Computed values

[r2SCAN] Y5MgZn6 (Immm): energy above the hull (EAH) = 33 meV/atom, energy of cohesion = 2.95 eV/atom, DOS at E_F = 0.58 per eV per atom, band value of the electronic specific heat coefficient = 16.3 mJ/(mol K²), mass per unit volume = 5.47 g/cm3
[r2SCAN] La4PdC (C2/c): energy above the hull (EAH) = 91 meV/atom, energy of cohesion = 4.89 eV/atom, DOS at E_F = 0.87 per eV per atom, band value of the electronic specific heat coefficient = 12.36 mJ/(mol K²), mass per unit volume = 6.45 g/cm3
[PBEsol] Rh (rhodium metal) (P63/mmc): frequency of the lowest Γ-point optical mode (negative values denote imaginary frequencies) = 96.02 1/cm, isotropically averaged linear thermal expansion coefficient (TEC) at 300 K = 7.691 ppm/°C, basal-plane linear expansion coefficient α_⊥ at 300 K = 7.367 ppm/°C, linear thermal expansivity along c at 300 K = 8.337 ppm/°C, mean Gruneisen parameter ⟨γ⟩ (300 K) = 2.280, isobaric heat capacity C_p at T = 300 K = 24.80 J/(mol K); vs measured: Rh (Fm-3m): linear thermal expansion coefficient = 8 10⁻⁶/K (273 to 373 K), linear thermal expansion coefficient = 8.4 10⁻⁶/K (293 K, selected literature value); Rh (fcc (A1), Fm-3m): linear thermal expansion coefficient = 8.5 10⁻⁶/K (273 to 373 K); Rh (fcc, Fm-3m): Grüneisen parameter = 2.3 (293 K), heat capacity = 25.1 J/(mol K) (298 K)
[a learned potential, harmonic, on a structure that the potential relaxed and DFT didn't] Sr7Mg5Cd12As16 (C2/m), element: Mg: ω_max(Γ) (MLIP, no LO-TO splitting) = 266 1/cm, lowest phonon frequency at cell-doubling wavevectors from a machine-learning potential (negative if imaginary) = 16 1/cm, MLIP maximum phonon frequency = 271 1/cm, MLIP-predicted mean phonon wavenumber = 134 1/cm, harmonic lattice entropy at 298 K from ML force field phonons = 1568 J/(mol K), magnesium phonon band centre from a machine-learned interatomic potential = 193 1/cm
[r2SCAN] half-Heusler FeZrTe: isochoric molar heat capacity at 50 K = 14.7 J/(mol K), isochoric molar heat capacity at 100 K = 42.3 J/(mol K), isochoric molar heat capacity at 200 K = 63.6 J/(mol K), isochoric molar heat capacity at 298 K = 69.6 J/(mol K), isochoric molar heat capacity at 600 K = 73.5 J/(mol K), isochoric molar heat capacity at 1000 K = 74.4 J/(mol K)
[PET-OMAD-S (machine-learned potential)] Y2TiAl9 (P-3m1): isotropically averaged linear thermal expansion coefficient (TEC) at 300 K = 12.69 ppm/°C, mean Gruneisen parameter ⟨γ⟩ (300 K) = 1.447, isobaric heat capacity C_p at T = 300 K = 276.2 J/(mol K), absolute entropy at 298.15 K = 313.8 J/(mol K)
[r2SCAN] Sr4MgAu (P21/m): energy above the hull (EAH) = 67 meV/atom, energy of cohesion = 2.31 eV/atom, DOS at E_F = 0.84 per eV per atom, band value of the electronic specific heat coefficient = 11.82 mJ/(mol K²), mass per unit volume = 3.90 g/cm3, spin-orbit-corrected formation energy per atom = -0.263 eV/atom
[PBEsol+DMFT] LaScPtCoZn4 (Amm2): Sommerfeld coefficient γ = 13.016 mJ/(mol K²)
[PBEsol+DMFT at 600 K with a fixed double counting] Cr2C (dichromium carbide) (Pbcn): magnetic-ion contribution to the states at the poorer edge of the DMFT gap (0 if there is no gap or a wide band sets it) = 0.00 %, electronic heat capacity coefficient by DMFT = 12.99 mJ/(mol K²)
[r2SCAN+rVV10] NpHTeI (R3m): energy above the hull (EAH) = 134 meV/atom, energy of cohesion = 3.74 eV/atom, DOS at E_F = 0.43 per eV per atom, band value of the electronic specific heat coefficient = 4.08 mJ/(mol K²), mass per unit volume = 7.77 g/cm3, spin-orbit-corrected formation energy per atom = -0.922 eV/atom
[PBEsol+DMFT] IrRh(001) surface (Pmmn), 10.8-Å-thick slab: Sommerfeld coefficient γ = 6.910 mJ/(mol K²)
[r2SCAN] LaAu (Pnma): energy above the hull (EAH) = 0.0 meV/atom, energy of cohesion = 4.57 eV/atom, DOS at E_F = 0.72 per eV per atom, band value of the electronic specific heat coefficient = 3.40 mJ/(mol K²), mass per unit volume = 10.1 g/cm3, spin-orbit-corrected formation energy per atom = -0.923 eV/atom
[PBEsol+DMFT] La2Mo2C3 (C2/m): Sommerfeld coefficient γ = 4.907 mJ/(mol K²)
[r2SCAN] SrPdCuSb2 (I-4m2): energy above the hull (EAH) = 37 meV/atom, energy of cohesion = 3.62 eV/atom, DOS at E_F = 0.25 per eV per atom, band value of the electronic specific heat coefficient = 3.00 mJ/(mol K²), mass per unit volume = 7.15 g/cm3, spin-orbit-corrected formation energy per atom = -0.638 eV/atom
[PBEsol+DMFT] AuPd (I41/amd): Sommerfeld coefficient γ = 1.486 mJ/(mol K²)
[PBEsol+DMFT] C15 Laves phase TaV2: Sommerfeld coefficient γ = 17.697 mJ/(mol K²)
[PBEsol, quasi-harmonic to first order, at constant pressure, with the electrons' part, if any] GaAs (gallium arsenide): constant-pressure heat capacity at 300 K calculated with PBEsol = 46.8 J/(mol K); vs measured: heat capacity = 50 J/(mol K) (cubic)
[r2SCAN] VNiRh2 (R-3m): energy above the hull (EAH) = 20 meV/atom, energy of cohesion = 5.39 eV/atom, DOS at E_F = 0.64 per eV per atom, band value of the electronic specific heat coefficient = 6.04 mJ/(mol K²), mass per unit volume = 10.26 g/cm3
[r2SCAN] Mg8AgAu2 (Immm): energy above the hull (EAH) = 39 meV/atom, energy of cohesion = 2.45 eV/atom, DOS at E_F = 0.32 per eV per atom, band value of the electronic specific heat coefficient = 8.4 mJ/(mol K²), mass per unit volume = 5.36 g/cm3, spin-orbit-corrected formation energy per atom = -0.334 eV/atom
[r2SCAN] Hf2N (dihafnium nitride) (Pnnm): energy above the hull (EAH) = 5 meV/atom, energy of cohesion = 7.19 eV/atom, DOS at E_F = 0.38 per eV per atom, band value of the electronic specific heat coefficient = 2.67 mJ/(mol K²), mass per unit volume = 13.41 g/cm3, spin-orbit-corrected formation energy per atom = -1.357 eV/atom
[r2SCAN] TaCrIr2 (P4/mmm): energy above the hull (EAH) = 6 meV/atom, energy of cohesion = 6.96 eV/atom, DOS at E_F = 0.32 per eV per atom, band value of the electronic specific heat coefficient = 3.04 mJ/(mol K²), mass per unit volume = 17.27 g/cm3, spin-orbit-corrected formation energy per atom = -0.539 eV/atom
[PBEsol] stannite Cu2HgSiTe4 (I-42m): frequency of the lowest Γ-point optical mode (negative values denote imaginary frequencies) = 35.01 1/cm, isotropically averaged linear thermal expansion coefficient (TEC) at 300 K = 7.925 ppm/°C, mean Gruneisen parameter ⟨γ⟩ (300 K) = 0.924, isobaric heat capacity C_p at T = 300 K = 191.44 J/(mol K), absolute entropy at 298.15 K = 333.52 J/(mol K)
[r2SCAN] NbFe4Pt (F-43m): energy above the hull (EAH) = 48 meV/atom, energy of cohesion = 5.32 eV/atom, DOS at E_F = 0.35 per eV per atom, band value of the electronic specific heat coefficient = 4.98 mJ/(mol K²), mass per unit volume = 10.78 g/cm3, spin-orbit-corrected formation energy per atom = -0.188 eV/atom
[r2SCAN] NbPtAuZn (P4mm): energy above the hull (EAH) = 31 meV/atom, energy of cohesion = 4.69 eV/atom, DOS at E_F = 0.49 per eV per atom, band value of the electronic specific heat coefficient = 4.60 mJ/(mol K²), mass per unit volume = 14.43 g/cm3, spin-orbit-corrected formation energy per atom = -0.440 eV/atom
[PET-OMAD-S (machine-learned potential)] SnCuGe (F-43m): frequency of the lowest Γ-point optical mode (negative values denote imaginary frequencies) = 116.2 1/cm, isotropically averaged linear thermal expansion coefficient (TEC) at 300 K = 9.966 ppm/°C, mean Gruneisen parameter ⟨γ⟩ (300 K) = 1.095, isobaric heat capacity C_p at T = 300 K = 73.38 J/(mol K), absolute entropy at 298.15 K = 127.95 J/(mol K)
[PBEsol+DMFT] PdAu3Sn6 (P3m1), -2.4% biaxial strain in the (0001) plane: Sommerfeld coefficient γ = 9.33 mJ/(mol K²)
[r2SCAN] AuSn with 3 of 10 Au atoms replaced by Pd and 5 of 10 Sn atoms by Al (remark: it fails the test of stability): volume change on formation from the elements = 1.17 %, heat of formation = -0.373 eV/atom, energy relative to the lowest-energy decomposition products = 0.084 eV/atom
[PBEsol+DMFT] RuPt6Ag3 (P3m1): Sommerfeld coefficient γ = 25.95 mJ/(mol K²)
[PBEsol] Heusler TiNi2Ga (Fm-3m): frequency of the lowest Γ-point optical mode (negative values denote imaginary frequencies) = 123.0 1/cm, isotropically averaged linear thermal expansion coefficient (TEC) at 300 K = 12.03 ppm/°C, mean Gruneisen parameter ⟨γ⟩ (300 K) = 2.074, isobaric heat capacity C_p at T = 300 K = 97.68 J/(mol K), absolute entropy at 298.15 K = 129.36 J/(mol K)
[r2SCAN] Mg2WIr5B2 (P4/mbm): energy above the hull (EAH) = 26 meV/atom, energy of cohesion = 6.40 eV/atom, DOS at E_F = 0.18 per eV per atom, band value of the electronic specific heat coefficient = 4.1 mJ/(mol K²), mass per unit volume = 15.06 g/cm3, spin-orbit-corrected formation energy per atom = -0.442 eV/atom
[r2SCAN+rVV10] SrYAgTe2S (Cmcm): vibrational contribution to the entropy at 50 K = 39.0 J/(mol K), vibrational contribution to the entropy at 100 K = 103.8 J/(mol K), vibrational contribution to the entropy at 200 K = 193.2 J/(mol K), vibrational contribution to the entropy at 298 K = 250.2 J/(mol K), vibrational contribution to the entropy at 600 K = 352.8 J/(mol K), vibrational contribution to the entropy at 1000 K = 429.0 J/(mol K)
[r2SCAN] CaAsP2 (P-1): isochoric molar heat capacity at 50 K = 21.6 J/(mol K), isochoric molar heat capacity at 100 K = 51.2 J/(mol K), isochoric molar heat capacity at 200 K = 79.6 J/(mol K), isochoric molar heat capacity at 298 K = 89.2 J/(mol K), isochoric molar heat capacity at 600 K = 96.8 J/(mol K), isochoric molar heat capacity at 1000 K = 98.8 J/(mol K)